Calculated properties

We ran r²SCAN+rVV10 on La$_5$Te$_6$ [C2/m, no. 12] and found that its avg. Bader vol. (La) is 24.4 Å^3 and its avg. Bader vol. (Te) is 45.9 Å^3.
We ran TASK on BaCuO$_6$I [P312, no. 149] and found that its largest on-site spin moment is 0.945 Bohr magnetons.
We ran r2SCAN on hexagonal TaSi$_2$ (remark: without LO-TO splitting) and found that its highest Γ-point phonon frequency is 412 cm-1.
We ran PBE+D3 on Eu [Im-3m, no. 229] (remark: in its own antiferromagnetic order) and found that its net magnetic moment μ is 0.0 Bohr magnetons per atom.
When brannerite-type MgV2O6 [C2/m] is calculated with BEEF-vdW (remark: it relaxed far from the starting structure), the volume per atom is 14 Å³/atom. When it is measured, the volume is 11.28 Å³/atom (diffraction).
When SrMg6Au4 [P-6m2] is calculated with r2SCAN, the stiffness matrix element C$_{11}$ is 89.5 GPa, the stiffness matrix element C$_{12}$ is 48.7 GPa, the stiffness matrix element C$_{13}$ is 54.6 GPa, the stiffness matrix element C$_{33}$ is 87.0 GPa and the stiffness matrix element C$_{44}$ is 29.5 GPa.
We ran r²SCAN+rVV10 on RbScInTe$_3$ [P2$_1$/m, no. 11] and found that its plasma energy ħω_p is 1.63 eV, its RMS Fermi velocity is 3.18 ×10⁵ m/s, its ρλ is 62.6 ×10⁻¹⁶ Ω m², its lowest Drude plasma frequency is 0.48 eV, its ω$_p$,max is 2.36 eV and its electrical resistivity times electron mean free path (ρ·λ) for transport along the best axis is 31.3 ×10⁻¹⁶ Ω m².
We ran r2SCAN on ZrAuIn [F-43m] (-0.75% biaxial strain in the (111) plane) and found that its unit-cell edge length a is 6.450 angstrom, its density is 9.978 g/cm^3, its average nearest-neighbor distance ⟨d$_{NN}$⟩ is 2.788 angstrom, its shortest In–X distance (X in the first shell) is 2.788 angstrom, its largest In–ligand distance in the first coordination shell is 2.807 angstrom and its lattice strain Δd/d$_0$ of the (111) planes is 0.557 %.
When MgHf$_3$N [Cmcm, no. 63] is calculated with r2SCAN, the equilibrium crystal shape (ECS) elongation is 1.14, the equilibrium morphology flatness is 1.13, the Wulff area fraction of the main facet family is 22 %, the Wulff-shape surface energy Σγ_hkl A$_{hkl}$/ΣA_hkl is 1.79 J/m2, the nanoparticle formation energy (size 5 nm) is -0.488 eV per atom and the sphericity of the Wulff shape is 0.94.
When Na$_2$ZnSiO$_4$ [Pc, no. 7] is calculated with r2SCAN, the compression modulus is 85 GPa.
We ran MACE-MPA-0 (machine-learned potential) on ZnYAlSeTe$_3$ [P1, no. 1] and found that its compression modulus is 37 GPa.
We ran r²SCAN+rVV10 on Tl$_2$CO$_3$ [C2/m, no. 12] and found that its stiffness matrix element C$_{46}$ is 1.2 GPa.
When CaPd$_3$O$_4$ [Pm-3n, no. 223] is calculated with r2SCAN, the lightness (L*) is 65, the CIE a* is 11, the color parameter b* is 2 and the chroma C* is 11.
We ran rev-vdW-DF2 on a neutral Ba-on-Ca antisite in Ba7Ca [Fm-3m] (32-atom cell) and found that its density of states N(E) averaged over approximately E$_F$ ± 0.4 eV is 1.559 states/eV per atom.
When ordered W$_{0.5}$Mo$_{0.5}$Ni$_2$ [Pmmm, no. 47] is calculated with r2SCAN, the average Bader charge of W is 0.64 e, the average Bader charge of Mo is 0.61 e and the average Bader charge of Ni is -0.31 e.
We ran r²SCAN+rVV10 on the 121Sb nuclear gamma resonance (NGR) spectrum of Bi$_3$SbSe$_3$ [P2$_1$/m, no. 11] and found that its isomer shift (IS) at the Sb site relative to InSb is -0.89 mm/s, its quadrupolar coupling constant at the Sb nucleus is 1.28 mm/s, its electric field gradient (EFG) V$_{zz}$ at antimony nuclei is -2.93 ×10²¹ V/m² and its electric field gradient asymmetry η at the antimony nucleus is 0.48.